Simulation summary

r2SCAN+rVV10 predicts that amorphous 72ZnO·28GeO2 (remark: a learned potential made the glass) has a vibrational specific heat (harmonic, T = 100 K) of 0.236 J/(g K), a vibrational specific heat (harmonic, T = 150 K) of 0.332 J/(g K), a vibrational specific heat (harmonic, T = 200 K) of 0.404 J/(g K), a vibrational specific heat (harmonic, T = 250 K) of 0.458 J/(g K), a vibrational specific heat (harmonic, T = 300 K) of 0.498 J/(g K) and a vibrational specific heat (harmonic, T = 400 K) of 0.550 J/(g K).
HSE06 + spin-orbit coupling gives electrons in Zn2GeSiP4 [I-4] a Seebeck coefficient at room temperature and a carrier concentration of 1e+18 cm⁻³ of -457 μV K⁻¹, a Seebeck coefficient at room temperature and a carrier concentration of 1e+19 cm⁻³ of -265 μV K⁻¹, a Seebeck coefficient at room temperature and a carrier concentration of 1e+20 cm⁻³ of -106 μV K⁻¹ and a Seebeck coefficient at room temperature and a carrier concentration of 1e+21 cm⁻³ of -46 μV K⁻¹.
r2SCAN+D3(BJ) gives a sheet of CdPbBr2I2 [C2/m] (2 layers thick) a cleavage energy E_cl of 0.18 J m⁻².
SevenNet-0 (machine-learned potential) predicts that karelianite (divanadium trioxide) has a mean atomic volume of 10.7 Å3/atom. Measurements on it find a volume of 9.86 Å³/atom (diffraction).
r2SCAN+U gives WCoGdNaO6 [P21] an electron m* (∥ b) of 4.3 m₀ and an electron effective mass along the a axis of 12 m₀.
hybrid DFT (HSE06) gives CdGaSbTe [Pmn21] a mean atomic volume of 31.9 Å3/atom.
r2SCAN with HSE06 band edges predicts that an oxygen interstitial in ilmenite-type magnesium metastannate [R-3] has an unpaired electron count at charge +2 of 2, an unpaired electron count at charge +1 of 1, an unpaired electron count at charge 0 of 0.00 and an unpaired electron count at charge -2 of 0.00.
r2SCAN+rVV10 gives BiK3Cl6 [P21/c] a formation energy relative to the convex hull of 21 meV per atom, an E_coh of 3.22 eV per atom, a calculated density of 2.92 g/cc and a SOC-corrected formation energy of -1.860 eV per atom.